Simulation summary

We ran r2SCAN+rVV10 on Rb3GaP2 (Ibam) and found that its atomic volume is 31.4 Å³/atom. When Rb3GaP2 (Pbca) is measured, the volume is 34.77 Å³/atom (diffraction). When Ca3LaNi2Co2N4 (P-4) is calculated with r2SCAN, the K_0 is 113 GPa. When scandium sesquiselenide (Sc2Se3) (Immm) is calculated with r2SCAN, the electron effective mass along a is 0.26 m_e, the effective mass of electrons along the crystallographic c axis is 0.59 m_e and the electron effective mass along the b axis is 1.7 m_e. When Mg2MnTi2S6 (C2/m) is calculated with r2SCAN, the principal component of the electric field gradient at the magnesium site is -0.12 ×10²¹ V/m², the EFG asymmetry parameter η at the Mg site is 0.45, the size of the Mg NMR quadrupolar coupling C_Q is 0.578 MHz, the highest nuclear quadrupole resonance frequency of magnesium is 0.167 MHz, the principal component of the electric field gradient at the manganese site is -2.06 ×10²¹ V/m² and the EFG asymmetry parameter η at the Mn site is 0.21. When CuGa15As15At (Cm) is calculated with r2SCANh, the ΔE vs. competing phases is 60 meV/atom. When C14H15O22S4Sc3 (P-1) is calculated with r2SCAN+rVV10, the average Bader volume per Sc atom is 8.4 Å3, the average Bader volume per H atom is 3.6 Å3, the average Bader volume per C atom is 9.4 Å3, the average Bader volume per O atom is 17.0 Å3 and the average Bader volume per S atom is 5.1 Å3. When KPb2Cl5 (P21/c) is calculated with r2SCAN+rVV10, the K_0 is 29 GPa. We ran r2SCAN on a neutral Ti vacancy in L12 TiIr3 (Pm-3m) (Ti-rich) and found that its unrelaxed formation energy E_f is 5.93 eV and its ΔM_net is 0.0 Bohr magnetons. When La2ScCu3Ge4 (P-4m2) is calculated with r2SCAN, the average Bader volume per La atom is 22.2 Å3, the average Bader volume per Sc atom is 11.8 Å3, the average Bader volume per Cu atom is 16.0 Å3 and the average Bader volume per Ge atom is 22.7 Å3. When the complex formed by an Al-for-Zn substitution and a Zn vacancy defect in indium gallium zinc oxide (InGaZnO4) (P2/m) (ordered alloy) is calculated with HSE06 (remark: the host may rearrange around Al_Zn–v_Zn(+2); a lower state of Al_Zn–v_Zn(+2) may be missing; shallow levels aren't counted), the maximum stable charge is 2 e. We ran r2SCAN on YbPtP (P-6m2) and found that its perceptual lightness L* is 76 and its a* is -2. When Rh5Sn3 (Cmmm) is calculated with r2SCAN, the E_form is -0.40 eV atom⁻¹. When WMoTe2Se2 (P3m1) is calculated with r2SCAN+rVV10, the m_h* (ab plane) is 0.60 m_e. When Im-3m Ta(100) on Pnma SrGd2O4(001) is calculated with r2SCAN+rVV10, the minimum interfacial distance is 2.00 Å and the interface dipole Δ is 1.87 eV. When holes in the valence band of ordered In0.5Ga0.5O (R-3m) is calculated with HSE06+SOC, the S (600 K, doping 1e+18 cm⁻³) is 97 μV K⁻¹, the S (600 K, doping 1e+19 cm⁻³) is 108 μV K⁻¹ and the S (600 K, doping 1e+20 cm⁻³) is 61 μV K⁻¹. When Ti4GeN2 (Cmcm) is calculated with mBEEF (remark: doubtful: it includes the strain energy of another functional's geometry), the E_form is -1.34 eV atom⁻¹. We ran r2SCAN on B migration by the interstitial mechanism in Ga2O3 (β-phase, charge +3) (remark: this method missed its lab check) and found that its migration energy E_m parallel to [0 1 0] is 1.19 eV. We ran r2SCAN+U on NaCoTaO4 (P1) and found that its mass per unit volume is 6.84 g/cm^3 and its ΔE vs. competing phases is 43 meV/atom. We ran r2SCAN on Ti3GaC (Pmmn) and found that its principal component of the electric field gradient at the gallium site is 10.2 ×10²¹ V/m², its EFG asymmetry parameter η at the Ga site is 0.24, its size of the Ga NMR quadrupolar coupling C_Q is 42.0 MHz, its highest nuclear quadrupole resonance frequency of gallium is 21.2 MHz, its principal component of the electric field gradient at the carbon site is -0.35 ×10²¹ V/m² and its EFG asymmetry parameter η at the C site is 0.96. We ran PBEsol on RaNiBr6 (R-3m) and found that its E_form is -1.07 eV atom⁻¹. When SrCa2PbSe4 (P2/m) is calculated with r2SCAN+rVV10, the principal component of the electric field gradient at the strontium site is -1.03 ×10²¹ V/m², the EFG asymmetry parameter η at the Sr site is 0.34, the size of the Sr NMR quadrupolar coupling C_Q is 7.63 MHz, the highest nuclear quadrupole resonance frequency of strontium is 1.26 MHz, the principal component of the electric field gradient at the lead site is 0.27 ×10²¹ V/m² and the EFG asymmetry parameter η at the Pb site is 0.88. When a 2D form of GST-124 (GeSb2Te4) is calculated with r2SCAN (remark: doubtful: the k-points may have missed a band edge, or a crossing of bands), the electron affinity (EA) is 4.60 eV. We ran PBEsol on LaCuSnS3 (P21/m) (+2% equibiaxial strain in (001)) and found that its frequency of the lowest Γ-point optical mode (negative values denote imaginary frequencies) is 46.03 cm^-1, its average high-frequency dielectric constant is 9.252 and its zero-frequency electronic refractive index (directional average) is 3.042. We ran r2SCAN on Pt5Zn2Sn (Pbam) and found that its imaginary dielectric function ε_2 (interband only) at 3 eV is 11 and its imaginary dielectric function ε_2 (interband only) at 5 eV is 6.9.